Cd4MgO5 (space group #8) by SevenNet-l3i5 (machine-learned potential) → energy of formation -1.31 eV/atom
CrNaPO4 (space group #84) by r²SCAN+U → energy of formation -2.32 eV/atom
BiClF2 (space group #164), start: r²SCAN by G0W0@r²SCAN → least direct gap by G0W0 from r2SCAN 4.59 eV, excess of the least direct gap over the band gap by G0W0 from r2SCAN 0.00 eV
B1 LaS by DFT-PBEsol → energy of formation -2.25 eV/atom; vs experiment: formation enthalpy -472.4 kJ/mol, or -2.448 eV/atom (cubic, 298 K)
LiB (space group #227) by DFT (r2SCAN) → density 2.10 g/cm³, energy above competing phases 416 meV/atom, cohesive energy 3.71 eV/atom
Hf2GeO6 (space group #15) by DFT-PBE → energy of formation -2.79 eV/atom
Fe2VO5 (space group C2/c) by r²SCAN+U → energy above competing phases 49 meV/atom
Ba2GeS4 (space group Ama2) by DFT-PBE → density 3.79 g/cm³, energy above competing phases 28 meV/atom, cohesive energy 4.28 eV/atom; vs experiment: Ba2GeS4 (orthorhombic, Pnma): density 4.19 g/cm³ (calculated from X-ray cell)
Sn4Au (space group #15), neutral Sn interstitial, 30-atom supercell by DFT (r2SCAN) → density of states within about 0.4 eV of the Fermi level 0.403 states/eV per atom
Na2CdZnSb2 (space group Pmc21) by DFT-PBE → density 4.98 g/cm³, energy above competing phases 5 meV/atom, cohesive energy 1.89 eV/atom
WC-type MoP by PET-OMAD-S (machine-learned potential) → bulk modulus 218 GPa; vs experiment: bulk modulus 213 GPa (WC-type hexagonal, powder, 300 K, high-pressure synchrotron XRD)
Ga2Mn6LiGe4 (space group #191), double counting: fixed, kelvin: 600 by PBEsol+DMFT at 600 K with a fixed double counting, paramagnetic → paramagnet's gap by DMFT 0.0 eV, paramagnet's largest lasting local moment along one axis by DMFT 2.2 μB, largest instantaneous local moment along one axis by DMFT 2.74 μB